1. Bi$_2$SrLi$_4$ (space group R$\bar{3}$m): GGA-PBE volume per atom 25 Å3/atom
2. ordered In$_{0.5}$Al$_{1.5}$Te$_3$ (space group Cm): r²SCAN volume per atom 38 Å3/atom
3. BiCuSCl$_2$ (space group Cmcm): GGA-PBE volume per atom 23 Å3/atom [measured: volume 21.81 Å³/atom (diffraction)]
4. rocksalt strontium telluride: GGA-PBE volume per atom 38 Å3/atom
5. AlBe$_4$LiN$_4$ (space group P$\bar{3}$m1): r²SCAN volume per atom 7 Å3/atom
6. cubic sodium tetraselenophosphate (space group I$\bar{4}$3m): DFT-LDA volume per atom 22 Å3/atom
7. VNbO$_5$ (space group P2$_1$/m): r2SCAN+rVV10 volume per atom 12 Å3/atom
8. Ta$_2$MgCaN$_4$ (space group I$\bar{4}$m2): PET-OMat-S (machine-learned potential) volume per atom 11 Å3/atom
9. CeTcSi2 (space group P-1): GGA-PBE volume per atom 19 Å3/atom
10. WTiO$_5$ (space group Pm), -2% biaxial strain in the (001) plane: PET-OMat-S (machine-learned potential) volume per atom 12 Å3/atom
11. zinc(II) oxide (space group F$\bar{4}$3m), -4.5% uniaxial strain along [111]: PBEsol+D3(BJ) volume per atom 11 Å3/atom [measured: unstrained ZnO (P63mc): volume 11.90 Å³/atom (293 K, diffraction)]
12. SnPbSSe (space group R3m): optB88-vdW volume per atom 29 Å3/atom
13. O1-CoO2 (space group P-3m1), no spin: r2SCAN+rVV10 volume per atom 9 Å3/atom [measured: CoO2 (Cm): volume 10.12 Å³/atom (diffraction)]
14. FeBaBr$_4$ (space group P$\bar{4}$2$_1$c): r²SCAN volume per atom 34 Å3/atom
15. KGaAs (space group P4/nmm): r²SCAN volume per atom 27 Å3/atom
16. YTe$_2$S (space group Cmcm): r2SCAN+rVV10 volume per atom 27 Å3/atom